Q: What does PBEsol+D3 give for B1 CaS (pressure: 1 GPa)?
A: The V/N is 21.7 Å³/atom.
In the lab, CaS (Fm-3m) at ambient pressure shows a volume of 23.03 Å³/atom (diffraction).

Task: estimate the r2SCAN+rVV10 result for NaSiO2(OH) (space group P21).
Answer: V/N 11.4 Å³/atom

Task: estimate the GGA-PBE result for ordered W0.5Mo0.5O3 (space group P4mm, No. 99) (pressure: 6 GPa).
Answer: V/N 13.7 Å³/atom

Task: estimate the PET-OMAD-S (machine-learned potential) result for SrMg2N2 (space group P-3m1) (+0.8% biaxial strain in the (0001) plane).
Answer: V/N 14.4 Å³/atom

Q: What does SevenNet-l3i5 (machine-learned potential) give for tungsten titanium carbide (WTiC) (space group R3m, No. 160)?
A: The V/N is 12.6 Å³/atom.

Task: estimate the r²SCAN result for magnesium aluminum germanide (MgAl2Ge2) (space group P-3m1, No. 164).
Answer: V/N 19.7 Å³/atom

Task: estimate the r²SCAN result for the W-Mn-Be compound WMnBe (space group Cmcm, No. 63).
Answer: V/N 11.8 Å³/atom

Q: What does HSE06 give for potassium chromium bromide (KCrBr3) (space group Pnma, No. 62)?
A: The V/N is 30.3 Å³/atom.

Q: What does r²SCAN give for Ca5Pt3 (space group I4/mcm)?
A: The V/N is 24.2 Å³/atom.

Q: What does GGA-PBE give for scandium carbide (ScC2) (space group P6/mmm, No. 191)?
A: The V/N is 8.5 Å³/atom.

Task: estimate the r²SCAN result for Zn(N3)2 (space group C2).
Answer: V/N 14.1 Å³/atom

Task: estimate the r²SCAN result for sodium thallium selenide (NaTlSe2) (space group I4_1/amd, No. 141).
Answer: V/N 25.9 Å³/atom